Simulation summary

## NiMo2O6 (P42/mnm, #136), double counting: following, kelvin: 600
PBEsol+DMFT at 600 K, paramagnetic results
DMFT band gap in the paramagnetic phase: 0.7 eV
largest long-time local moment (z component, paramagnetic DMFT): 1.8 Bohr magnetons
largest DMFT instantaneous on-site magnetic moment (z component): 1.85 Bohr magnetons

## Na2S (P63/mmc, #194)
r2SCAN+rVV10 with independent particles and HSE06's gap, at long wavelengths results
static birefringence Δn (IPA): 0.005
static refractive index in the independent-particle approximation: 1.95

## MgCl2 (P42/mnm, #136)
GGA-PBEsol results
V/N: 21.6 Å³ per atom
measured: MgCl2 (P-3m1): volume 22.68 Å³/atom (diffraction)

## Ag2AuSI (P21, #4), without spin polarization
r2SCAN+rVV10 results
mass density: 7.59 g/cm³
cohesive energy of the solid: 3.06 eV atom⁻¹